Calculated properties

| compound | space group | case | theory | V/N [A^3/atom] | measured |
|---|---|---|---|---|---|
| Lu3MgO | Pm-3m, no. 221 | - | PBEsol | 20.1 | - |
| MgGaAl6 | Amm2 | - | r²SCAN | 16.6 | - |
| DyGdCCl2 | P3m1, no. 156 | - | r²SCAN+rVV10 | 22.0 | - |
| ordered Mg0.75Zn0.25O | Pmmm, no. 47 | - | r²SCAN | 9.4 | - |
| PbSi7 | P3m1, no. 156 | - | LDA | 21.8 | - |
| KCrF6 | R-3 | spins parallel | LDA | 12.3 | - |
| TaS3 | C2/m, no. 12 | - | r²SCAN+rVV10 | 19.6 | volume 19.46 Å³/atom (293 K, diffraction) |
| Ag2Rb3F9 | P-3m1, no. 164 | - | r²SCAN | 17.2 | - |
| MnZr6Te2 | P-62m, no. 189 | - | r²SCAN | 21.6 | - |
| AgIn2 | Fm-3m | - | r²SCAN | 24.2 | AgIn2 (I4/mcm): volume 22.17 Å³/atom (diffraction) |
| GaIr7 | Fm-3m, no. 225 | - | r²SCAN | 14.2 | - |
| Zr2CO | R-3m, no. 166 | -1% [0001] uniaxial strain | SevenNet-0 (machine-learned potential) | 12.7 | - |